Computed values

According to DFT (r2SCAN), vaterite lutetium borate(010) surface [C2/c] has a surface ionization energy of 6.41 eV.
At the r²SCAN+rVV10 level, NdS(100) [Fm-3m] covered by NbP(001) [I4_1md], lattice match 2 shows a minimum interfacial distance of 2.56 Å.
According to DFT (PBEsol), LiScC [F-43m] (remark: without LO-TO splitting) has a maximum zone-center phonon frequency (no LO-TO splitting) of 521 cm-1.
According to hybrid DFT (HSE06), LaZnAsO [P6_3mc] has a theoretical direct band gap of 1.82 eV and a theoretical fundamental gap including spin–orbit effects of 1.73 eV. In the lab, LaZnAsO (tetragonal ZrCuSiAs-type, P4/nmm) shows a band gap of 1.5 eV (quoted from earlier work).
According to r²SCAN+rVV10, Tl2O(0001) [R-3m] covered by NaBr(100) [Fm-3m] has a work per unit area to separate the interface into two free surfaces of 0.230 J m-2, a minimum interfacial distance of 3.81 Å and a dipole potential step across the interface of -0.0736 eV.
According to r²SCAN with spin–orbit coupling, p-type carriers in Cs2Ni3S4 [P6_3/mmc] (remark: The undoped crystal's own electrons and holes change the coefficient by 10 μV/K or more up to 10¹⁹ per cm³ at 900 K, and the second set's often at heavier doping and lower temperature too. Those values, of which some even have their sign reversed, hang on the gap, and on giving electrons and holes the same relaxation time. r2SCAN usually makes a gap too narrow) has a Seebeck coefficient α for a doping density of 1e+18/cm³ at 300 K of 683 μV/K, a Seebeck coefficient α for a doping density of 1e+19/cm³ at 300 K of 485 μV/K, a Seebeck coefficient α for a doping density of 1e+20/cm³ at 300 K of 287 μV/K and a Seebeck coefficient α for a doping density of 1e+21/cm³ at 300 K of 97 μV/K.
According to r²SCAN with HSE06 band edges, Cd substituting for Ag in silver(I) nitrate [R3c] (remark: further charges may be stable) has a no. of unpaired e⁻ (charge +1) of 0.00 and a no. of unpaired e⁻ (charge 0) of 1.
At the hybrid DFT (HSE06) level, tungsten telluride [C2/m] shows a theoretical band gap of 0.00 eV. As measured, WTe2 (1T' monolayer, Pmn21) has a band gap of 0.06 eV (monolayer, film, ARPES).
At the DFT (PBEsol) level, Pd3Al [P4/mbm] shows an ab-plane electron-phonon resistivity at 300 K of 12.76 μΩ-cm, a 300 K lattice-scattering resistivity along c of 11.40 μΩ-cm, an electron-phonon coupling strength λ of 0.225 and a 300 K electron mean free path of 12.42 nm.
According to DFT (r2SCAN), La4Ru2Pd [Fdd2] has an average volume per atom of 26.5 Å³ per atom.
According to DFT (r2SCAN), CaSi on top of Si(100), with segregated H has a specific interfacial energy of 0.45 J m-2.
According to r²SCAN+rVV10, LaMg3(111) [Fm-3m] covered by Ti2AlN(0001) [P6_3/mmc] has a work per unit area to separate the interface into two free surfaces of 2.59 J m-2, a minimum interfacial distance of 2.88 Å and a contact potential of 1.18 eV.